Calculated properties

## monoclinic Ba2Sr2Pt3 in C2/m, #12
r2SCAN results
perceptual lightness L*: 65
CIE 1976 a* coordinate: 1
CIE b*: -7
CIE 1976 a,b chroma: 7

## orthorhombic Ta2WB2 in Pmmn, #59
r2SCAN results
enthalpy of formation: -0.7 eV/atom

## orthorhombic HgZn4S4Se(1 0 0) in Imm2, #44, 7.8 Å film
HSEsol results
CBM depth below vacuum: 3.9 eV

## monoclinic Y2NiMnO6 in P2_1/c, #14
r2SCAN+U results
Curie temp.: 117 K
T_ord (mean field): 170 K
Weiss temperature: 161 K
magnon bandwidth W: 76 meV
spin-wave stiffness coefficient: 71 meV Å²
exchange stiffness constant A_ex: 1.3 pJ/m
lab value: Curie temperature 81 K (from the magnetisation's slope with temperature, on a polycrystal), Curie-Weiss temperature 84 K (by magnetic susceptibility, on a polycrystal)

## cubic YAgCuIn in F-43m, #216
r2SCAN+D3(BJ)-ATM results
density of electronic states g(E) within roughly 0.4 eV on either side of the Fermi level: 0.338 states/eV per atom

## L12 LuAl3 in Pm-3m, #221
r2SCAN results
atomic volume: 18 Å3/atom

## La8Ge3Se4S in R-3m
r2SCAN+rVV10 results
atomic volume: 29 Å3/atom

## Heusler Rh2MnSn in Fm-3m, #225
r2SCAN results
atomic volume: 15 Å3/atom
lab value: volume 15.20 Å³/atom (diffraction)

## hexagonal CaNiO3 in P6_3mc, #186
GW (G0W0@r2SCAN) results
theoretical bandgap: 3.1 eV

## InSiO3 in P-31m
HSE06 results
unit-cell edge length a: 4.744 Å
unit-cell parameter c: 6.818 Å
D_calc: 4.771 g/cm3
⟨d_NN⟩: 1.841 Å
closest atom–atom distance: 1.779 Å

## Zr-for-Ni substitution at the NiSi2/Si interface, NiSi2(110) ∥ Si(110), 1.59×10¹⁴ per cm²
r2SCAN results
remark: another sort of site lies lower; an idealized interface; this method failed its lab check
ΔE (interstitial in Si bulk minus main interface site): 1.48 eV
total energy with the impurity replacing Ni in the first atomic layer of NiSi2 minus that with it at the main interface site: 0.00 eV
total energy with the impurity replacing Si in the first atomic layer of NiSi2 minus that with it at the main interface site: -1.32 eV
relative energy (Ni site in the 2nd atomic layer of NiSi2 vs. main interface site): 0.75 eV
energy change on moving the impurity from the main interface site to the Si site in the bulk of NiSi2: -0.57 eV
energy change on moving the impurity from the main interface site to the Ni site in the bulk of NiSi2: 1.45 eV

## trigonal La2O2S in P-3m1, #164, temperature: 300, mass of: S, mass: 244.0
Boltzmann equation in PET-MAD, on a structure that the potential relaxed and DFT didn't, with S's mass set to 244 results
wave-like tunneling fraction of κ_L at room temperature from the Boltzmann transport equation with a machine learning potential and one element's atomic mass altered: 1.38 %
four-phonon scattering fraction for heat-carrying phonons at room temperature (BTE, MLIP, one element's mass changed): 5.5 %
phonon MFP at 50% κ_L accumulation at room temperature from the MLIP-based BTE with the atomic mass of one element modified: 37.2 nm
phonon BTE thermal conductivity in the a direction at room temperature from an ML potential with a modified mass for one atomic species: 6.43 W/m-K
MLIP-based phonon thermal conductivity in the b direction at room temperature from Boltzmann transport theory with one element's mass artificially altered: 6.43 W/m-K
lattice thermal conductivity along the c axis at room temperature (BTE, machine-learning potential) with the atomic mass of one element changed: 5.50 W/m-K